First-principles data

InCuAl2O4 (space group No. 187), -2.25% uniaxial deformation along [11-20], cell otherwise fixed | r2SCAN | lowest optical phonon frequency at Γ (imaginary shown as negative) 60.86 1/cm
YTlGeCl6 (space group No. 149) | SevenNet-l3i5 (machine-learned potential) | lowest optical phonon frequency at Γ (imaginary shown as negative) -28.31 1/cm
GaAl3P2As2 (space group No. 38), under an applied pressure of 6 GPa | r2SCAN | lowest optical phonon frequency at Γ (imaginary shown as negative) 70.09 1/cm | average κL at 300 K 47.03 W m⁻¹ K⁻¹ | κl,avg (300 K, no isotope scattering) 47.93 W m⁻¹ K⁻¹
Mg5SSe4 (space group No. 71), ε_[010] = +2.4%, uniaxial | r2SCAN | lowest optical phonon frequency at Γ (imaginary shown as negative) 66.57 1/cm
HfTeCl2 (space group No. 160) | PET-MAD-S 1.6 (machine-learned potential) | lowest optical phonon frequency at Γ (imaginary shown as negative) 69.07 1/cm
PdAuZn (space group No. 8), under biaxial strain of -0.75% in the (001) plane | PBEsol | lowest optical phonon frequency at Γ (imaginary shown as negative) 74.79 1/cm
CdZn4SeTe4 (space group No. 160), under biaxial strain of -2.4% in the (10-10) plane | Stillinger-Weber (force field) | lowest optical phonon frequency at Γ (imaginary shown as negative) 34.94 1/cm
VIrGa (space group No. 107) | MACE-MPA-0 (machine-learned potential) | lowest optical phonon frequency at Γ (imaginary shown as negative) 98.70 1/cm
MgZn2Se3 (space group No. 157) | PBEsol | lowest optical phonon frequency at Γ (imaginary shown as negative) 50.84 1/cm | mean clamped-ion dielectric constant 6.359 | average κL at 300 K 9.127 W m⁻¹ K⁻¹ | lattice contribution to the thermal conductivity normal to the c axis at 300 K 9.053 W m⁻¹ K⁻¹ | lattice thermal conductivity κL along c at 300 K 9.274 W m⁻¹ K⁻¹ | κl,avg (300 K, no isotope scattering) 9.442 W m⁻¹ K⁻¹; vs experiment: MgZn2Se3 (alloy, P63mc): thermal conductivity = 2.287 W/(m K) (295 K, photopyroelectric calorimetry)
ScCoFeGe2 (space group No. 119), under biaxial strain of -0.75% in the (001) plane | HSE06 | lowest optical phonon frequency at Γ (imaginary shown as negative) 136.5 1/cm
Y3Ru2Au (space group P4/mmm) | r2SCAN | lowest optical phonon frequency at Γ (imaginary shown as negative) 59.03 1/cm
TaAuCo (space group P63/mmc) | MACE-MPA-0 (machine-learned potential) | lowest optical phonon frequency at Γ (imaginary shown as negative) 50.67 1/cm
Y2BiTe (space group No. 166) | r2SCAN | lowest optical phonon frequency at Γ (imaginary shown as negative) 103.2 1/cm
SrPdAuAg (space group No. 119) | PBEsol | lowest optical phonon frequency at Γ (imaginary shown as negative) 67.78 1/cm
anti-NiAs-type NbN | PET-OMat-S (machine-learned potential) | lowest optical phonon frequency at Γ (imaginary shown as negative) 183.2 1/cm
MoSi2-type Ti2Pd (space group I4/mmm), +0.75% biaxial strain in the (110) plane | PBEsol | lowest optical phonon frequency at Γ (imaginary shown as negative) 150.8 1/cm